## LiCl (110)–Pt3Sn (111) interface
r2SCAN+rVV10 results
separation between the metal and substrate slabs: 2.66 Å

## YbGaGe in P63/mmc
DFT-r2SCAN results
reflectivity at 450 nm: 51 %
reflectivity at 550 nm: 50 %
reflectivity at 633 nm: 51 %
reflectivity at 650 nm: 51 %

## zinc germanate in Pnma
DFT-r2SCAN results
mean atomic volume: 13.2 Å^3/atom
measured: Zn2GeO4 (R-3): volume = 13.41 Å³/atom (diffraction)

## Mg4NiCu2 in R-3m
DFT-r2SCAN results
Ni 3d PDOS at EF (states/eV/Ni atom): 0.41
Cu 3d PDOS at EF (states/eV/Cu atom): 0.047

## Y3ONTe2 in Pnma
DFT-r2SCAN results
lattice vibrational free energy at 50 K: 41 meV per atom
lattice vibrational free energy at 100 K: 37 meV per atom
lattice vibrational free energy at 200 K: 19 meV per atom
lattice vibrational free energy at 298 K: -9 meV per atom
lattice vibrational free energy at 600 K: -134 meV per atom
lattice vibrational free energy at 1000 K: -359 meV per atom

## P63/mmc Mg(0001) on P63/mmc MoS2(0001), fit 2
r2SCAN+rVV10 results
shortest distance across the interface: 2.64 Å
dipole-induced potential shift at the interface: -0.949 eV

## MnPd7 in P-6m2
DFT-r2SCAN results
calculated density: 11.07 g/cm3
atomisation energy per atom: 4.16 eV/atom
electronic density of states at the Fermi level N(EF): 1.051 per eV per atom

## Cs2IBr in R-3m
r2SCAN+rVV10 results
Vzz at the Cs nucleus: 0.22 ×10²¹ V/m²
Cs-site field-gradient asymmetry parameter: 0.00
Cs quadrupolar coupling magnitude: 0.018 MHz
highest pure quadrupole resonance frequency of cesium: 0.004 MHz
Vzz at the I nucleus: 1.67 ×10²¹ V/m²
I-site field-gradient asymmetry parameter: 0.00